[DFT-r2SCAN] Ni2Be (I4/mmm), C_i: E_bind (single C interstitial) = -1.13 eV, partial atomic volume of a single added C atom = 8.4 Å³, M_tot(host cell + one C atom) − M_tot(host cell) = 0.31 μB
[DFT-r2SCAN] Ba2MgPd4In3 (P-4m2): real part of the dielectric constant at a wavelength of 633 nm = -11, ε″(633 nm) = 12
[DFT-r2SCAN] Sr3ZrAl2O9 (P-3m1): lattice parameter a = 5.521 Å, c = 6.804 Å, density = 5.103 g/cm^3, nearest-neighbor distance averaged over all atoms = 2.069 Å, mean separation ⟨d⟩ between strontium and its 12 closest neighbors = 2.768 Å
[r²SCAN+rVV10] La4CBi2 (I4/mmm): imaginary part of the interband dielectric function at 3 eV = 9.3, imaginary part of the interband dielectric function at 5 eV = 10
[HSE06 + SOC] tellurium dioxide (Ima2), hole-type charge carriers: Seebeck coefficient at 600 K and a carrier concentration of 1e+18 cm⁻³ = 742 μV/K, Seebeck coefficient at 600 K and a carrier concentration of 1e+19 cm⁻³ = 544 μV/K, Seebeck coefficient at 600 K and a carrier concentration of 1e+20 cm⁻³ = 346 μV/K, Seebeck coefficient at 600 K and a carrier concentration of 1e+21 cm⁻³ = 158 μV/K
[r²SCAN+U] Fe15O16 (C2/m): 3d orbital population per Fe atom (occupied states) = 6.1, occupied Fe 3d band centre relative to the VBM = -4.13 eV, 2p orbital population per O atom (occupied states) = 5.2, occupied O 2p band centre relative to the VBM = -4.47 eV
[r²SCAN+U] NaTiSi2O6 (P-1): hole effective mass mh* at 12° from [001] = 22 m0
[r²SCAN+D3(BJ)] 3R-WS2 (R3m), +1.2% uniaxial strain along [1-100]: softest optical mode frequency at q = 0 (negative if unstable) = 297.1 cm^-1, directionally averaged lattice thermal conductivity κL at 300 K = 125.6 W/(m·K), basal-plane (⊥ c) lattice thermal conductivity at T = 300 K = 186.8 W/(m·K), κl,avg (300 K, no isotope scattering) = 170.4 W/(m·K) [measured: unstrained WS2 (P63/mmc): thermal conductivity 53 W/(m K) (bilayer), thermal conductivity 124 W/(m K) (in the basal plane, 295 K)]
[r²SCAN+rVV10] C14H20N2O (P-1): average Bader charge of C = 0.18 e, average Bader charge of H = 0.02 e, average Bader charge of O = -1.25 e, average Bader charge of N = -0.80 e
[DFT-PBEsol] LiO8 (F222): density = 2.445 g/cm^3, nearest-neighbor distance averaged over all atoms = 1.325 Å, lattice parameter a = 6.073 Å, lattice parameter b = 7.569 Å, c = 7.974 Å, average Li-site bond length (8 nearest neighbors) = 2.233 Å
[DFT-r2SCAN] CaAgInF6 (P4_2nm): formation energy from the elements = -2.89 eV/atom
[DFT-PBEsol] Ag2InGaTe4 (I-4), at 8 GPa (remark: without LO-TO splitting): highest optical phonon frequency at Γ = 238 cm^-1